Calculated properties

Within the learned potential PET-MAD, at its own relaxed structure and not DFT's, MoIrAl3 (No. 63) is found to have a volume in a learned potential, at its own relaxed structure of 14.50 Å³ per atom, a formation energy in a learned potential, at its own relaxed structures of -0.497 eV per atom and an energy above rivals in a learned potential, at its own relaxed structures of 155 meV per atom.

TaRh3Ge3 (Pnma) was studied in the learned potential PET-MAD, at its own relaxed structure and not DFT's, where its volume in a learned potential, at its own relaxed structure equals 15.42 Å³ per atom, its formation energy in a learned potential, at its own relaxed structures equals -0.449 eV per atom and its energy above rivals in a learned potential, at its own relaxed structures equals 127 meV per atom.

Within the learned potential PET-MAD, at its own relaxed structure and not DFT's, NbRu (Immm) is found to have a volume in a learned potential, at its own relaxed structure of 15.89 Å³ per atom, a formation energy in a learned potential, at its own relaxed structures of -0.315 eV per atom and an energy above rivals in a learned potential, at its own relaxed structures of -28 meV per atom. In the lab, NbRu (P4/mmm) shows a volume of 15.88 Å³/atom (diffraction).